{"compound": "La2Cu2O5", "space_group": "C2/m", "system": "at 600 K", "method": "r²SCAN", "lattice thermal conductivity κL in the a direction [W/m-K]": 2.7, "b-direction phonon thermal conductivity kph [W/m-K]": 3.2, "lattice thermal conductivity along the c axis [W/m-K]": 2.5}
{"compound": "hcp Co", "space_group": "P6₃/mmc, hexagonal", "system": "T/K = 600", "method": "r²SCAN", "remark": "metallic, and in good metals electrons carry most of the heat; the lattice part leaves out scattering by electrons, so may be too high", "phonon thermal conductivity (κph) [W/m-K]": 9.0, "isotopically pure lattice thermal conductivity [W/m-K]": 9.0, "phonon thermal conductivity κph in grains of size 100 nm [W/m-K]": 8.0, "phonon thermal diffusivity Dph [mm²/s]": 2.3, "constant-volume heat capacity [MJ/(m³ K)]": 3.82, "specific-heat-weighted anharmonic phonon linewidth in percent of frequency": 3.0}
{"compound": "TiAs2O7", "space_group": "P21/c", "system": "at 300 K", "method": "r²SCAN", "lattice thermal conductivity κL in the a direction [W/m-K]": 3.3, "b-direction phonon thermal conductivity kph [W/m-K]": 2.4, "lattice thermal conductivity along the c axis [W/m-K]": 2.7}
{"compound": "BaRhAsO₆", "space_group": "P312, trigonal", "system": "T/K = 300", "method": "r²SCAN", "lattice thermal conductivity κL in the a direction [W/m-K]": 8.2, "b-direction phonon thermal conductivity kph [W/m-K]": 8.2, "lattice thermal conductivity along the c axis [W/m-K]": 3.9}
{"compound": "Al₄C₂SeS", "space_group": "I-4, tetragonal", "system": "T/K = 600", "method": "r²SCAN", "lattice thermal conductivity κL in the a direction [W/m-K]": 15, "b-direction phonon thermal conductivity kph [W/m-K]": 15, "lattice thermal conductivity along the c axis [W/m-K]": 16}
{"compound": "BaCr₂O₄", "space_group": "Pmmn, orthorhombic", "system": "T/K = 600", "method": "r2SCAN+U", "lattice thermal conductivity κL in the a direction [W/m-K]": 9.1, "b-direction phonon thermal conductivity kph [W/m-K]": 3.4, "lattice thermal conductivity along the c axis [W/m-K]": 9.6}
{"compound": "BiCuNiS₃", "space_group": "P2₁2₁2₁, orthorhombic", "system": "T/K = 300", "method": "r²SCAN", "lattice thermal conductivity κL in the a direction [W/m-K]": 2.2, "b-direction phonon thermal conductivity kph [W/m-K]": 3.0, "lattice thermal conductivity along the c axis [W/m-K]": 1.8}
{"compound": "RbNdP₄O₁₂", "space_group": "C2/c, monoclinic", "system": "T/K = 600", "method": "r²SCAN", "phonon thermal conductivity (κph) [W/m-K]": 0.92, "isotopically pure lattice thermal conductivity [W/m-K]": 0.92, "phonon thermal conductivity κph in grains of size 100 nm [W/m-K]": 0.89, "phonon thermal diffusivity Dph [mm²/s]": 0.37, "constant-volume heat capacity [MJ/(m³ K)]": 2.52, "specific-heat-weighted anharmonic phonon linewidth in percent of frequency": 6.7}
{"compound": "LaCuO3", "space_group": "Pbcm", "system": "at 300 K", "method": "r²SCAN", "phonon thermal conductivity (κph) [W/m-K]": 9.3, "isotopically pure lattice thermal conductivity [W/m-K]": 9.3, "phonon thermal conductivity κph in grains of size 100 nm [W/m-K]": 5.1, "phonon thermal diffusivity Dph [mm²/s]": 3.9, "constant-volume heat capacity [MJ/(m³ K)]": 2.37, "specific-heat-weighted anharmonic phonon linewidth in percent of frequency": 1.5}
{"compound": "Li₄P₂O₇", "space_group": "P-1, triclinic", "system": "T/K = 600", "method": "r²SCAN", "phonon thermal conductivity (κph) [W/m-K]": 2.9, "isotopically pure lattice thermal conductivity [W/m-K]": 2.9, "phonon thermal conductivity κph in grains of size 100 nm [W/m-K]": 2.4, "phonon thermal diffusivity Dph [mm²/s]": 0.89, "constant-volume heat capacity [MJ/(m³ K)]": 3.28, "specific-heat-weighted anharmonic phonon linewidth in percent of frequency": 6.4}
{"compound": "Li₃GdP₂", "space_group": "P-3m1, trigonal", "system": "T/K = 600", "method": "r²SCAN", "lattice thermal conductivity κL in the a direction [W/m-K]": 2.2, "b-direction phonon thermal conductivity kph [W/m-K]": 2.2, "lattice thermal conductivity along the c axis [W/m-K]": 1.8}
{"compound": "BaB₂S₆", "space_group": "Cmce, orthorhombic", "system": "T/K = 300", "method": "r²SCAN", "lattice thermal conductivity κL in the a direction [W/m-K]": 2.8, "b-direction phonon thermal conductivity kph [W/m-K]": 2.4, "lattice thermal conductivity along the c axis [W/m-K]": 0.79}
{"compound": "BaSrAs4", "space_group": "Pm", "system": "at 300 K", "method": "r2SCAN+rVV10", "remark": "metallic, and in good metals electrons carry most of the heat; the lattice part leaves out scattering by electrons, so may be too high", "phonon thermal conductivity (κph) [W/m-K]": 2.5, "isotopically pure lattice thermal conductivity [W/m-K]": 2.5, "phonon thermal conductivity κph in grains of size 100 nm [W/m-K]": 1.9, "phonon thermal diffusivity Dph [mm²/s]": 1.7, "constant-volume heat capacity [MJ/(m³ K)]": 1.48, "specific-heat-weighted anharmonic phonon linewidth in percent of frequency": 1.9}
{"compound": "Li₂CdSiS₄", "space_group": "Pmn2₁, orthorhombic", "system": "T/K = 300", "method": "r²SCAN", "phonon thermal conductivity (κph) [W/m-K]": 5.1, "isotopically pure lattice thermal conductivity [W/m-K]": 5.2, "phonon thermal conductivity κph in grains of size 100 nm [W/m-K]": 2.3, "phonon thermal diffusivity Dph [mm²/s]": 3.0, "constant-volume heat capacity [MJ/(m³ K)]": 1.70, "specific-heat-weighted anharmonic phonon linewidth in percent of frequency": 1.5}
{"compound": "SiTe2", "space_group": "I-42d", "system": "at 600 K", "method": "r2SCAN+rVV10", "phonon thermal conductivity (κph) [W/m-K]": 1.5, "isotopically pure lattice thermal conductivity [W/m-K]": 1.6, "phonon thermal conductivity κph in grains of size 100 nm [W/m-K]": 1.3, "phonon thermal diffusivity Dph [mm²/s]": 1.3, "constant-volume heat capacity [MJ/(m³ K)]": 1.22, "specific-heat-weighted anharmonic phonon linewidth in percent of frequency": 1.8}
{"compound": "CuInMo2O8", "space_group": "C2/c", "system": "at 300 K", "method": "r²SCAN", "phonon thermal conductivity (κph) [W/m-K]": 3.3, "isotopically pure lattice thermal conductivity [W/m-K]": 3.3, "phonon thermal conductivity κph in grains of size 100 nm [W/m-K]": 2.7, "phonon thermal diffusivity Dph [mm²/s]": 1.2, "constant-volume heat capacity [MJ/(m³ K)]": 2.75, "specific-heat-weighted anharmonic phonon linewidth in percent of frequency": 2.7}
{"compound": "Mg₂CdS₃", "space_group": "Fdd2, orthorhombic", "system": "T/K = 300", "method": "r²SCAN", "phonon thermal conductivity (κph) [W/m-K]": 6.5, "isotopically pure lattice thermal conductivity [W/m-K]": 6.6, "phonon thermal conductivity κph in grains of size 100 nm [W/m-K]": 2.8, "phonon thermal diffusivity Dph [mm²/s]": 4.2, "constant-volume heat capacity [MJ/(m³ K)]": 1.57, "specific-heat-weighted anharmonic phonon linewidth in percent of frequency": 1.2}
{"compound": "zinc blende GeSi", "space_group": "F-43m, cubic", "system": "T/K = 600", "method": "r²SCAN", "phonon thermal conductivity (κph) [W/m-K]": 64, "isotopically pure lattice thermal conductivity [W/m-K]": 77, "phonon thermal conductivity κph in grains of size 100 nm [W/m-K]": 22, "phonon thermal diffusivity Dph [mm²/s]": 34, "constant-volume heat capacity [MJ/(m³ K)]": 1.87, "specific-heat-weighted anharmonic phonon linewidth in percent of frequency": 0.43}
{"compound": "perovskite TbCrO₃", "system": "T/K = 300", "method": "r2SCAN+U", "phonon thermal conductivity (κph) [W/m-K]": 9.7, "isotopically pure lattice thermal conductivity [W/m-K]": 9.8, "phonon thermal conductivity κph in grains of size 100 nm [W/m-K]": 5.1, "phonon thermal diffusivity Dph [mm²/s]": 3.4, "constant-volume heat capacity [MJ/(m³ K)]": 2.87, "specific-heat-weighted anharmonic phonon linewidth in percent of frequency": 1.4}
{"compound": "TlErSe2", "space_group": "R-3m", "system": "at 600 K", "method": "r2SCAN+rVV10", "phonon thermal conductivity (κph) [W/m-K]": 0.74, "isotopically pure lattice thermal conductivity [W/m-K]": 0.75, "phonon thermal conductivity κph in grains of size 100 nm [W/m-K]": 0.64, "phonon thermal diffusivity Dph [mm²/s]": 0.50, "constant-volume heat capacity [MJ/(m³ K)]": 1.48, "specific-heat-weighted anharmonic phonon linewidth in percent of frequency": 6.8}
{"compound": "Ga₂AlSb₃", "space_group": "I-4m2, tetragonal", "system": "T/K = 600", "method": "r2SCAN+rVV10", "phonon thermal conductivity (κph) [W/m-K]": 15, "isotopically pure lattice thermal conductivity [W/m-K]": 15, "phonon thermal conductivity κph in grains of size 100 nm [W/m-K]": 5.1, "phonon thermal diffusivity Dph [mm²/s]": 11, "constant-volume heat capacity [MJ/(m³ K)]": 1.42, "specific-heat-weighted anharmonic phonon linewidth in percent of frequency": 1.3}
{"compound": "Cd2ZnSe3", "space_group": "Imm2", "system": "at 300 K", "observed": "Cd2ZnSe3 (alloy, P63mc): thermal conductivity 2.449 W/(m K) (295 K, photopyroelectric diffusivity and effusivity)", "method": "r2SCAN+rVV10", "lattice thermal conductivity κL in the a direction [W/m-K]": 5.6, "b-direction phonon thermal conductivity kph [W/m-K]": 4.8, "lattice thermal conductivity along the c axis [W/m-K]": 5.0}
{"compound": "Sr₃GaP₃", "space_group": "Cmce, orthorhombic", "system": "T/K = 600", "method": "r2SCAN+rVV10", "lattice thermal conductivity κL in the a direction [W/m-K]": 1.3, "b-direction phonon thermal conductivity kph [W/m-K]": 1.3, "lattice thermal conductivity along the c axis [W/m-K]": 1.5}
{"compound": "barylite (BaBe₂Si₂O₇)", "space_group": "Pnma, orthorhombic", "system": "T/K = 600", "method": "r²SCAN", "lattice thermal conductivity κL in the a direction [W/m-K]": 2.7, "b-direction phonon thermal conductivity kph [W/m-K]": 2.7, "lattice thermal conductivity along the c axis [W/m-K]": 3.1}
{"compound": "Ba₄BiSbO", "space_group": "I4mm, tetragonal", "system": "T/K = 300", "method": "r2SCAN+rVV10", "lattice thermal conductivity κL in the a direction [W/m-K]": 1.5, "b-direction phonon thermal conductivity kph [W/m-K]": 1.5, "lattice thermal conductivity along the c axis [W/m-K]": 0.91}
{"compound": "Cu₂MgSiS₄", "space_group": "I-42m, tetragonal", "system": "T/K = 600", "method": "r²SCAN", "lattice thermal conductivity κL in the a direction [W/m-K]": 2.9, "b-direction phonon thermal conductivity kph [W/m-K]": 2.9, "lattice thermal conductivity along the c axis [W/m-K]": 2.2}
{"compound": "Y₃SbO₃", "space_group": "C2/m, monoclinic", "system": "T/K = 300", "method": "r²SCAN", "lattice thermal conductivity κL in the a direction [W/m-K]": 2.2, "b-direction phonon thermal conductivity kph [W/m-K]": 3.2, "lattice thermal conductivity along the c axis [W/m-K]": 1.8}
{"compound": "BaW₂O₆", "space_group": "C2/m, monoclinic", "system": "T/K = 600", "method": "r2SCAN+U", "lattice thermal conductivity κL in the a direction [W/m-K]": 2.2, "b-direction phonon thermal conductivity kph [W/m-K]": 2.3, "lattice thermal conductivity along the c axis [W/m-K]": 1.2}
{"compound": "NiCr2TiO6", "space_group": "R3", "system": "at 300 K", "method": "r2SCAN+U", "lattice thermal conductivity κL in the a direction [W/m-K]": 20, "b-direction phonon thermal conductivity kph [W/m-K]": 20, "lattice thermal conductivity along the c axis [W/m-K]": 20}
{"compound": "Sc₂Se₃", "space_group": "R-3m, rhombohedral", "system": "T/K = 600", "method": "r2SCAN+rVV10", "phonon thermal conductivity (κph) [W/m-K]": 2.6, "isotopically pure lattice thermal conductivity [W/m-K]": 2.6, "phonon thermal conductivity κph in grains of size 100 nm [W/m-K]": 2.1, "phonon thermal diffusivity Dph [mm²/s]": 1.5, "constant-volume heat capacity [MJ/(m³ K)]": 1.69, "specific-heat-weighted anharmonic phonon linewidth in percent of frequency": 3.4}
{"compound": "SrGa₂Se₄", "space_group": "Cccm, orthorhombic", "system": "T/K = 600", "method": "r2SCAN+rVV10", "phonon thermal conductivity (κph) [W/m-K]": 1.4, "isotopically pure lattice thermal conductivity [W/m-K]": 1.4, "phonon thermal conductivity κph in grains of size 100 nm [W/m-K]": 1.1, "phonon thermal diffusivity Dph [mm²/s]": 0.89, "constant-volume heat capacity [MJ/(m³ K)]": 1.54, "specific-heat-weighted anharmonic phonon linewidth in percent of frequency": 3.3}
{"compound": "TlScTe₂", "space_group": "R-3m, rhombohedral", "system": "T/K = 300", "method": "r2SCAN+rVV10", "lattice thermal conductivity κL in the a direction [W/m-K]": 1.5, "b-direction phonon thermal conductivity kph [W/m-K]": 1.5, "lattice thermal conductivity along the c axis [W/m-K]": 1.3}